| Formula | Space group | experimental value | Theory | Result |
|---|---|---|---|---|
| monoclinic Cu2GeS3 | Cc, monoclinic | band gap = 1.59 eV (exciton photoluminescence), density = 4.413 g/cm³ (monoclinic, calculated from X-ray cell) | r2SCANh | computed smallest direct gap 1.17 eV; mass per unit volume 4.48 g/cm³; energy relative to competing phases -7 meV/atom |
| KCd(NO2)3 | R3, rhombohedral | - | HSE06 hybrid DFT | computed smallest direct gap 4.14 eV |
| NaBaI3 | Cmcm, orthorhombic | - | HSE06 hybrid DFT | computed smallest direct gap 4.51 eV |
| MnFeO3 | P1, triclinic | - | r2SCAN meta-GGA | computed smallest direct gap 0.21 eV |
| CaS | F-43m, cubic | CaS (Fm-3m): smallest direct gap = 5.3 eV | r2SCAN meta-GGA | computed smallest direct gap 4.21 eV |
| Pt3Br2Cl4 | Immm, orthorhombic | - | HSE06 hybrid DFT | computed smallest direct gap 2.26 eV |
| Hf3Pd4Bi4 | I-42m, tetragonal | - | r2SCAN meta-GGA | computed smallest direct gap 0.82 eV |
| LuTiO3Cl | C2/m, monoclinic | - | HSE06 hybrid DFT | computed smallest direct gap 4.88 eV |
| CsAgO2 | Cmcm, orthorhombic | - | r2SCAN meta-GGA | computed smallest direct gap 1.74 eV |
| RuPo2 | P-31m, trigonal | - | HSE06 hybrid DFT | computed smallest direct gap 0.62 eV |
| zinc-blende BeSe | - | smallest direct gap = 5.5 eV (zincblende, direct gap at zone centre), density = 4.315 g/cm³ (sphalerite) | HSE06 hybrid DFT | computed smallest direct gap 5.43 eV; mass per unit volume 4.27 g/cm³; energy relative to competing phases -939 meV/atom |
| LiBaP | P6_3/mmc, hexagonal | - | DFT (PBE) | computed smallest direct gap 1.04 eV |
| La3LuO4Br4 | P4mm, tetragonal | - | HSE06 hybrid DFT | computed smallest direct gap 5.23 eV |
| BeGeN2 | Pm | BeGeN2 (Pmc21): band gap = 4.9 eV (powder, diffuse reflectance) | HSE06 hybrid DFT | computed smallest direct gap 4.83 eV; mass per unit volume 4.99 g/cm³; energy relative to competing phases -151 meV/atom |
| CaMg2Cu3As3 | P4/nmm, tetragonal | - | HSE06 hybrid DFT | computed smallest direct gap 0.33 eV; mass per unit volume 5.26 g/cm³; energy relative to competing phases 38 meV/atom |
| monoclinic CuF2 | - | - | r2SCAN meta-GGA | computed smallest direct gap 1.56 eV |